Calculated properties

B19 PtTi (+4.5% uniaxial strain along [001]) was studied in PET-OMat-S (machine-learned potential), where its cell volume per atom equals 16.0 Å³ per atom. Measurements on unstrained PtTi (Pm-3m) find a volume of 16.26 Å³/atom (diffraction).

Within r2SCAN+rVV10, GaI2 (space group Cm) is found to have a cell volume per atom of 40.6 Å³ per atom. Measurements on GaI2 (R3c) find a volume of 39.97 Å³/atom (diffraction).

HgBaSe2 (space group Pmc2_1) was studied in PBE, where its cell volume per atom equals 32.4 Å³ per atom. As measured, it has a volume of 30.76 Å³/atom (153 K, diffraction).

V6CN2 (space group P-31m) was studied in SevenNet-0 (machine-learned potential), where its cell volume per atom equals 10.7 Å³ per atom.